First-principles data

Cr6AlP (Pm-3)
functional: HSEsol
remark: without LO-TO splitting
highest optical phonon frequency at Γ: 461 cm^-1

rock-salt CaSe (Fm-3m)
functional: MS2
remark: without LO-TO splitting
highest optical phonon frequency at Γ: 181 cm^-1
expt.: highest zone-centre phonon = 168 cm⁻¹ (single crystal, infrared reflection)

VFeCoGa (F-43m), (001) biaxial strain, ε = +0.8%
functional: SevenNet-0 (machine-learned potential)
remark: without LO-TO splitting
highest optical phonon frequency at Γ: 203 cm^-1

Sr4GeN4 (P21/c)
functional: r2SCAN
remark: without LO-TO splitting
highest optical phonon frequency at Γ: 627 cm^-1